Computed values

formula  space group  case  functional  remark  result  experiment
full-Heusler Mn2VAl  -  -  r²SCAN+SOC  doubtful  density of states within about 0.2 eV of the Fermi level 0.631 states/eV per atom; largest spin moment on one atom 1.772 μB; largest orbital moment on one atom, in size 0.023 μB  ordered moment 1.5 μB (for Mn, give or take 0.3, by neutron diffraction)
LaNiO3  Imma  +2.25% shear strain between [010] and [001]  optB88-vdW  -  density of states within about 0.2 eV of the Fermi level 0.312 states/eV per atom  -
trigonal Ge3S2Se2Te2  P3m1  -  vdW-DF-cx  -  density of states within about 0.2 eV of the Fermi level 0.524 states/eV per atom  -
cubic Ti3GaC  Pm-3m  -  rSCAN  -  density of states within about 0.2 eV of the Fermi level 0.576 states/eV per atom  -